Computed values

Na3Pr2NdSe6 in C2/m / r²SCAN+rVV10 shifted to the HSE06 gap (remark: 4f levels left out) / computed absorption onset relative to the band gap: 0.73 eV / E_onset (direct absorption, α = 10/μm): 3.30 eV / direct-transition absorption coefficient α(589 nm): 0.00 per μm / maximum theoretical PV efficiency for a 0.5-micrometer-thick absorber (direct absorption only): 2.0 %
FeCo2 in I4/mmm / DFT-r2SCAN / formation energy: -0.1 eV atom⁻¹
BeCN2, film, in (100) orientation,, slab thickness of about 9 Å, surface indexed in the ordered cell / DFT-PBEsol / computed smallest valence-to-conduction band gap at the same k-point: 4.118 eV
FePd8 in I4/mmm / DFT-r2SCAN / interband contribution to ε_2 at 0.5 eV: 75 / interband contribution to ε_2 at 0.75 eV: 53 / interband contribution to ε_2 at 1 eV: 50 / interband contribution to ε_2 at 1.25 eV: 44 / interband contribution to ε_2 at 1.5 eV: 38 / interband contribution to ε_2 at 2 eV: 21
Li4NCl in R-3m / DFT-r2SCAN / mean LO phonon frequency ω_LO: 58 meV
WO3 glass, P at the W position, ⟨…⟩ over sites / DFT-r2SCAN (remark: the same calculation in HSE06 failed its lab check; a learned potential made the glass) / acceptor ionization energy (0/-): 0.48 eV / (-/2-) double acceptor level above the valence band: 2.67 eV
BGO (Bi4Ge3O12), mobile holes (h⁺) / HSE06 + spin-orbit coupling / max. power factor/τ (T = 300 K): 7.9 ×10¹⁰ W/(m K² s) / max. power factor/τ (T = 600 K): 10 ×10¹⁰ W/(m K² s) / max. power factor/τ (T = 900 K): 10 ×10¹⁰ W/(m K² s)
VIr2Zn2 in Cmmm / DFT-r2SCAN / total magnetic moment per atom: 0.0 Bohr magnetons per atom
Ba2Cu(OH)6 in P21/c, (010) slab, H-terminated, with a half-occupied layer of O4H2 and BaH beneath, from the bulk band edges / DFT-r2SCAN / surface electron affinity χ: 2.7 eV
Mn2C in Pnnm / MACE-MPA-0 (machine-learned potential) / volume per atom: 9 Å3/atom
TaNbN2 in P63mc / DFT-r2SCAN / K_0: 346 GPa
Ti2Pd2AlSb in I-42d, Sn at the Sb position / DFT-HSE06 / acceptor ionization energy (0/-): 0.09 eV / (0/-) acceptor level below the conduction band: 0.78 eV
Mn2SnS4 in Cmmm / DFT-HSE06 / lattice constant a: 7.432 Å / b lattice parameter: 10.49 Å / c-axis lattice parameter: 3.671 Å / density: 4.139 g/cc / average nearest-neighbor distance ⟨d_NN⟩: 2.564 Å / minimum first-shell coordination distance d_min of Sn: 2.537 Å; vs experiment: a = 7.407, b = 10.475, c = 3.667 Å (single crystal, single-crystal and powder X-ray diffraction, on the paper's own axes); Mn2SnS4 (tetragonal): density = 4.15 g/cm³ (calculated from X-ray cell)
Al2Ti2O7 in Fd-3m / DFT-r2SCAN / formation energy: -2.8 eV atom⁻¹
GdTl in P4/mmm, (100) slab, Tl-terminated, with Gd beneath / DFT-r2SCAN / WF: 4.2 eV
Ag2BiGeO5 in P-1 / r²SCAN+rVV10 / formation energy: -1.0 eV atom⁻¹
Ge, P–P defect pair (P_Ge–P_Ge) / DFT-r2SCAN / E_b (isolated defects minus complex) for P_Ge^{+} + P_Ge^{+} ⇌ (P_Ge–P_Ge)^{2+}: -0.64 eV
Y2Cu16Zn in R3m / DFT-r2SCAN / volume per atom: 14 Å3/atom
monoclinic Ga2O3, S–In defect pair (S_O–In_Ga) / DFT-HSE06 (remark: In_Ga–S_O(+4) may not be converged; S_O(+4) may not be converged; the host may rearrange around S_O(+4)) / E_b (isolated defects minus complex) for In_Ga^{0} + S_O^{4+} ⇌ (In_Ga–S_O)^{4+}: -0.17 eV
MgCdGe2As4 in I-4 / PBE0 / computed band gap: 1.7 eV
Hf4GePN2 in P-6m2 / DFT-r2SCAN / electron occupation of the 3p subshell per phosphorus atom: 3.7 / P 3p-band center vs. E_F (occupied states): -3.88 eV / electron occupation of the 2p subshell per nitrogen atom: 4.0 / N 2p-band center vs. E_F (occupied states): -5.91 eV
CaIn2S4 in Imma / DFT-r2SCAN / volume per atom: 24 Å3/atom; vs experiment: CaIn2S4 (Fd-3m): volume = 22.33 Å³/atom (diffraction)
Sc5Rh2Pt in I4/mcm / DFT-r2SCAN / ħω_p (intraband, unscreened): 2.26 eV / smallest principal Drude plasma energy ħω_p: 1.79 eV / lowest plasmon energy ħω_pl: 10.99 eV / plasmonic quality factor −ε_1/ε_2 at 633 nm: 0.05 / percentage of solar radiation absorbed by an opaque slab: 43 % / VLT (10 nm film): 26 %
BaMn(PO4)2 in P-3 / r²SCAN+U / total magnetic moment per atom: 0.2 Bohr magnetons per atom
VCu5 in Cmmm / PBEsol+DMFT / largest paramagnetic-state d-shell local moment at long times: 2.661 μ_B / largest instantaneous d-shell magnetic moment: 3.035 μ_B
TiTa6Mo2 in C2/m / DFT-r2SCAN / ħω_p (intraband, unscreened): 5.28 eV / smallest principal Drude plasma energy ħω_p: 3.99 eV / lowest plasmon energy ħω_pl: 14.48 eV / plasmonic quality factor −ε_1/ε_2 at 633 nm: 0.12 / percentage of solar radiation absorbed by an opaque slab: 36 % / VLT (10 nm film): 25 %
BaCa2As2 in P-3m1 / r²SCAN + spin-orbit coupling / σ_a/τ (undoped, 900 K): 0.00052 ×10¹⁸ per Ω m s / intrinsic c-axis conductivity per unit relaxation time (σ_c/τ) at T = 900 K: 0.00033 ×10¹⁸ per Ω m s
Zr6AlSn in P4/mmm / DFT-r2SCAN / abs. cross section per particle volume (small sphere in water, 400–700 nm): 14 μm²/μm³ / abs. cross section per particle volume (small sphere in water, 700–1350 nm): 4.5 μm²/μm³
Fe2Pt2NiAuCu2 in P-4m2, superlattice period 2 + 2 / DFT (LDA) / volume per atom: 13 Å3/atom
amorphous Co50Fe21Si17Nb12 / DFT-r2SCAN (remark: a learned potential made the glass; this method failed its lab check) / phonon contribution to the thermal conductivity at room temperature: 0.83 W/m·K
LiNiCr4Se8 in F-43m / DFT-r2SCAN / Ni 3d partial density of states at the Fermi level per eV per Ni atom: 1.53 / Cr 3d partial density of states at the Fermi level per eV per Cr atom: 0.13 / Se 4p partial density of states at the Fermi level per eV per Se atom: 0.15
Mg11Ni4In9 in Cmmm / DFT-r2SCAN / computed band gap: 0.0 eV